Hf2 N4 Ti1 Zr1 (space group I4̄m2) by DFT (PBEsol) -> softest optical mode frequency at q = 0 (negative if unstable) 125.5 cm^-1, phonon contribution to the basal-plane electrical resistivity at 300 K 16.85 micro-ohm cm, ρph(300 K) along c 22.18 micro-ohm cm, electron-phonon coupling constant λ 0.803, electron mean free path λ (300 K) 4.098 nm
Al4 As1 P3 (space group P4̄m2) by DFT (PBEsol) -> softest optical mode frequency at q = 0 (negative if unstable) 92.48 cm^-1, average high-frequency dielectric constant 8.616, average κL at 300 K 42.30 W/m-K, κL (⊥ c, 300 K) 47.59 W/m-K, κph ∥ c at 300 K 31.71 W/m-K, orientation-averaged phonon thermal conductivity at 300 K for isotopically pure material 42.30 W/m-K
Pb1 S2 Zn1 (space group P4̄m2) by DFT (PBE) -> softest optical mode frequency at q = 0 (negative if unstable) 50.74 cm^-1
Al1 C1 Ti1 W1 (space group P6₃mc) by PET-OMat-S (machine-learned potential) -> softest optical mode frequency at q = 0 (negative if unstable) 65.25 cm^-1
anatase-type SnO₂ (space group I4₁/amd) by DFT (PBEsol) -> softest optical mode frequency at q = 0 (negative if unstable) 144.3 cm^-1, average κL at 300 K 19.70 W/m-K, κL (⊥ c, 300 K) 22.73 W/m-K, κph ∥ c at 300 K 13.63 W/m-K, orientation-averaged phonon thermal conductivity at 300 K for isotopically pure material 20.17 W/m-K; vs expt.: SnO2 (P42/mnm): thermal conductivity 0.29 W/(cm K); SnO2 (rutile, P42/mnm): thermal conductivity 55 W/(m K) (in the basal plane); SnO2 (tetragonal, P42/mnm): thermal conductivity 51.4 W/(m K) (single crystal, along c, 298 K, laser flash)
C1 Mo1 Si1 V1 (space group P3m1) by DFT (PBEsol) -> softest optical mode frequency at q = 0 (negative if unstable) 210.1 cm^-1, phonon contribution to the basal-plane electrical resistivity at 300 K 51.20 micro-ohm cm, ρph(300 K) along c 56.03 micro-ohm cm, electron-phonon coupling constant λ 0.601, electron mean free path λ (300 K) 2.342 nm
Mo5 Pt2 Ta1 (space group P4̄m2) by PET-OMat-S (machine-learned potential) -> softest optical mode frequency at q = 0 (negative if unstable) 72.72 cm^-1
Ag5 Sr1 (space group P6/mmm) by DFT (PBEsol) -> softest optical mode frequency at q = 0 (negative if unstable) 50.37 cm^-1
C1 Cr2 N1 Nb2 (space group P4mm) by PET-OMat-S (machine-learned potential) -> softest optical mode frequency at q = 0 (negative if unstable) 145.8 cm^-1
anatase TiO₂ by DFT-LDA -> softest optical mode frequency at q = 0 (negative if unstable) 151.4 cm^-1
Ge5 Si1 (space group P3m1), at 0.5 GPa by DFT (PBEsol) -> softest optical mode frequency at q = 0 (negative if unstable) 54.41 cm^-1
NiSi3P4 (space group I-42m), -3% biaxial strain in the (001) plane by DFT (PBEsol) -> softest optical mode frequency at q = 0 (negative if unstable) 125.5 cm^-1, average κL at 300 K 32.20 W/m-K, κL (⊥ c, 300 K) 31.98 W/m-K, κph ∥ c at 300 K 32.63 W/m-K, orientation-averaged phonon thermal conductivity at 300 K for isotopically pure material 33.14 W/m-K; vs expt.: unstrained NiSi3P4 (I-42m): thermal conductivity 10 W/(m K) (polycrystal, 300 K, PPMS thermal transport option)
Ni1 Ru1 (space group P4/mmm), +3% shear strain between [001] and [100] by DFT-LDA -> softest optical mode frequency at q = 0 (negative if unstable) 176.1 cm^-1
TaPbS2 (space group P63/mmc) by r2SCAN meta-GGA -> softest optical mode frequency at q = 0 (negative if unstable) 15.14 cm^-1
hexagonal WC (space group P6̄m2) by DFT (PBE) -> softest optical mode frequency at q = 0 (negative if unstable) 579.1 cm^-1
Sn5S3Se2 (space group Imm2) by MACE-MPA-0 (machine-learned potential) -> softest optical mode frequency at q = 0 (negative if unstable) -33.46 cm^-1
Cu3Au-type PdCu₃, +0.8% biaxial strain in the (001) plane by CHGNet 0.3.0 (machine-learned potential) -> softest optical mode frequency at q = 0 (negative if unstable) 97.80 cm^-1
hcp Lu by DFT (PBE) -> softest optical mode frequency at q = 0 (negative if unstable) 71.49 cm^-1
Mo1 Ta1 W2 (space group P4/mmm) by EAM (force field) -> softest optical mode frequency at q = 0 (negative if unstable) 125.3 cm^-1
Ge2 Ti1 W1 (space group P4mm) by r2SCAN meta-GGA -> softest optical mode frequency at q = 0 (negative if unstable) 119.1 cm^-1, phonon contribution to the basal-plane electrical resistivity at 300 K 13.71 micro-ohm cm, ρph(300 K) along c 50.62 micro-ohm cm, electron-phonon coupling constant λ 0.416, electron mean free path λ (300 K) 6.830 nm
rock-salt BaTe (space group Fm-3m), +1.5% uniaxial strain along [001] by DFT (PBEsol) -> softest optical mode frequency at q = 0 (negative if unstable) 84.01 cm^-1, average κL at 300 K 7.035 W/m-K, κL (⊥ c, 300 K) 7.597 W/m-K, κph ∥ c at 300 K 5.910 W/m-K, orientation-averaged phonon thermal conductivity at 300 K for isotopically pure material 7.216 W/m-K
Zr2NbCN2 (space group I4mm) by DFT (PBEsol) -> softest optical mode frequency at q = 0 (negative if unstable) 163.0 cm^-1
zinc-blende ZnS (space group F-43m), -1% uniaxial strain along [111] by DFT (PBEsol) -> softest optical mode frequency at q = 0 (negative if unstable) 282.2 cm^-1, average κL at 300 K 41.45 W/m-K, κL (⊥ c, 300 K) 42.07 W/m-K, κph ∥ c at 300 K 40.23 W/m-K, orientation-averaged phonon thermal conductivity at 300 K for isotopically pure material 48.10 W/m-K; vs expt.: ZnS (cubic, F-43m): thermal conductivity 27 W/(m K) (single crystal, undoped); unstrained ZnS (cubic, F-43m): thermal conductivity 0.27 W/(cm K) (300 K)
Al5 Nb1 Ta1 Ti1 (space group P4/mmm) by DFT (PBEsol) -> softest optical mode frequency at q = 0 (negative if unstable) 136.2 cm^-1
rutile-type OsO₂, +1% biaxial strain in the (001) plane by DFT (PBEsol) -> softest optical mode frequency at q = 0 (negative if unstable) 153.7 cm^-1, phonon contribution to the basal-plane electrical resistivity at 300 K 38.55 micro-ohm cm, ρph(300 K) along c 42.78 micro-ohm cm, electron-phonon coupling constant λ 1.011, electron mean free path λ (300 K) 5.529 nm; vs expt.: unstrained OsO2 (P42/mnm): resistivity 22.4 μΩ cm (single crystal, 295 K), resistivity 60 μΩ cm (single crystal, 300 K, approximate value)
A15 V₃Co, on the lattice of V3Ir by r2SCAN meta-GGA -> softest optical mode frequency at q = 0 (negative if unstable) 151.8 cm^-1
C1 Hf2 P1 (space group R3m) by SevenNet-0 (machine-learned potential) -> softest optical mode frequency at q = 0 (negative if unstable) 63.15 cm^-1
CrSi2 (space group P6422) by DFT (PBEsol) -> softest optical mode frequency at q = 0 (negative if unstable) 205.3 cm^-1, average κL at 300 K 24.75 W/m-K, κL (⊥ c, 300 K) 22.01 W/m-K, κph ∥ c at 300 K 30.22 W/m-K, orientation-averaged phonon thermal conductivity at 300 K for isotopically pure material 26.20 W/m-K; vs expt.: thermal conductivity 10.6 W/(m K) (293 K), thermal conductivity 10.5 W/(m K) (single crystal, in the basal plane, 300 K, less the electrons' part), thermal conductivity 14.5 W/(m K) (single crystal, along c, 300 K, less the electrons' part)
AlB2-type ScB₂, +1.6% biaxial strain in the (10-10) plane by CHGNet 0.3.0 (machine-learned potential) -> softest optical mode frequency at q = 0 (negative if unstable) 292.0 cm^-1
Pd1 S1 (space group P6₃/mmc) by PET-OMat-S (machine-learned potential) -> softest optical mode frequency at q = 0 (negative if unstable) 90.61 cm^-1
fluorite-type SrCl₂, -4.5% uniaxial strain along [111] by DFT (PBEsol) -> softest optical mode frequency at q = 0 (negative if unstable) 135.4 cm^-1, average κL at 300 K 2.558 W/m-K, κL (⊥ c, 300 K) 2.434 W/m-K, κph ∥ c at 300 K 2.807 W/m-K, orientation-averaged phonon thermal conductivity at 300 K for isotopically pure material 2.573 W/m-K; vs expt.: unstrained SrCl2 (Fm-3m): thermal conductivity 2.11 W/(m K) (ceramic, 300 K, hot-pressed, impure, corrected for 3 vol% TiO2 opacifier), thermal conductivity 2.3 W/(m K) (300 K), thermal conductivity 2.2074 W/(m K) (ceramic, 299.01 K, 99% dense, hot pressed with 3 vol% TiO2, corrected for radiation and TiO2, radial heat flow)
Hf1 N2 Nb1 (space group P6̄m2) by DFT-LDA -> softest optical mode frequency at q = 0 (negative if unstable) 148.9 cm^-1